First-principles data

Within r²SCAN with HSE06 band edges, V vacancy in brannerite-type CdV2O6 (C2/m) is found to have a number of unpaired electrons in the +1 charge state of 0.00, a number of unpaired electrons in the 0 charge state of 1, a number of unpaired electrons in the -1 charge state of 2, a number of unpaired electrons in the -2 charge state of 1, a number of unpaired electrons in the -3 charge state of 0.00 and a number of unpaired electrons in the -5 charge state of 0.00.
Within r²SCAN+U, pyrochlore Hg₂Ni₂SF₆ is found to have an incompressibility of 104 GPa.
Within r²SCAN with HSE06 band edges, S_Hg in ordered Mg₀.₇₅Hg₀.₂₅S (Pmn2₁, #31) is found to have a ZPL energy for hole capture by the -1 charge state of 2.09 eV, an E_rel (h⁺ capture at q = -1) of 1.01 eV, an average vibrational quantum for hole capture by a center of charge -1 of 20 meV, a lower limit of the Huang-Rhys parameter for hole capture at q = -1 of 51.8, a classical nonradiative hole-trapping barrier (defect charge -1 before capture) of 0.29 eV and a vertical emission energy for radiative hole capture by the -1 state of 1.08 eV.
Zn5In2Te8 (I-4m2) was studied in AMSET without the carriers' screening of phonons (r²SCAN's bands fitted to HSE06's, with spin-orbit coupling), where its Fröhlich scattering fraction for electrons in the impurity-free crystal at 900 K equals 96 %, its n-type power factor anisotropy at 900 K (AMSET, best-axis peak over worst-axis value at the same doping) equals 1.1, its peak n-type thermoelectric power factor S²σ at 900 K along the most favorable axis, from AMSET equals 11.7 μW/(cm K²), its electrical conductivity at an electron concentration of 10¹⁹ cm⁻³ and 900 K (AMSET) equals 94 S/cm and its μe (n = 10¹⁹ cm⁻³, 900 K, AMSET) equals 59 cm²/Vs.
Within DFT-r2SCAN, Hᵢ in nickel digermanide (NiGe₂) (Cmce, #64) is found to have a binding energy Eb of one inserted H atom of -0.97 eV, a relaxation volume of one H interstitial of 7.2 Å3 and a ΔM_tot of the cell on adding one H atom of 0.00 μ_B.
Within r²SCAN with HSE06 band edges, Cl_O in Ba₅Pt₂O₉ (P321, #150) (6g site at (0.18, 0.49, 0.03)) is found to have a number of unpaired electrons in the +1 charge state of 0.00, a number of unpaired electrons in the 0 charge state of 1 and a number of unpaired electrons in the -1 charge state of 0.00.
CsCl-type RuSi (Pm-3m) was studied in DFT-r2SCAN, where its modulus of elasticity in shear equals 122 GPa and its elastic modulus (E) equals 321 GPa.
Mn_Cu in TiCu₂ (Fd3̄m, #227) (on 1 of 16 sublattice sites) was studied in PBEsol+DMFT, where its largest long-lived d-shell local moment in the paramagnetic state equals 2.116 μ_B and its largest instantaneous d-electron local moment equals 2.855 μ_B.
Y₇SbI₂₄ (R3, #146) was studied in DFT-HSE06, where its calculated SOC-corrected band gap equals 3.10 eV.
Within DFT-r2SCAN, barium aluminum niobate (Ba₂AlNbO₆) (R3̄m, #166) is found to have an elastic constant C11 of 241 GPa, an elastic constant C12 of 93.6 GPa, an elastic constant C13 of 70.2 GPa, an elastic constant C33 of 311 GPa, an elastic constant C44 of 53.4 GPa and an elastic constant C14 of 6.1 GPa.
CaAu2Ga (R-3m) was studied in DFT-r2SCAN, where its Au–Ga nearest-neighbor distance equals 2.68 angstrom and its Ca–Au nearest-neighbor distance equals 3.12 angstrom.
rutile FeF2 (P42/mnm) was studied in PBE+U, where its cell volume per atom equals 12.9 Å^3/atom. When FeF2 (P42/mnm) is measured, the volume is 12.17 Å³/atom (diffraction).
Within DFT-HSE06, Cs₂AlTe₃O₁₂ (R3̄m, #166) is found to have a magnitude of the largest O magnetic moment within atomic spheres of 0.15 μ_B.
Within AMSET without the carriers' screening of phonons (r²SCAN's bands fitted to HSE06's, with spin-orbit coupling), LiZn₂F₅ (Cmcm, #63) is found to have an n-type carrier mobility at 900 K computed with AMSET of 2 cm²/Vs, an AMSET-calculated power factor (PF) at 900 K, maximised over electron concentration of 1.4 μW/(cm K²), a Seebeck coefficient calculated with AMSET at 900 K and an electron concentration of 10¹⁹ cm⁻³ of -358 μV K⁻¹, a maximum figure of merit zT under electron doping at 900 K using an assumed lattice thermal conductivity of 0.11, an AMSET electron mobility along the second-best axis at 900 K of 2 cm²/Vs and an electron POP scattering rate at 900 K (undoped crystal) of 1268.0 per ps.
Within rVV10, Ga₅B₃N₇As (P3m1, #156) is found to have a cell volume per atom of 11.1 Å^3/atom.
V2O5 (P21/m) was studied in DFT-HSE06, where its calculated band gap energy Eg of the free-standing monolayer equals 3.02 eV.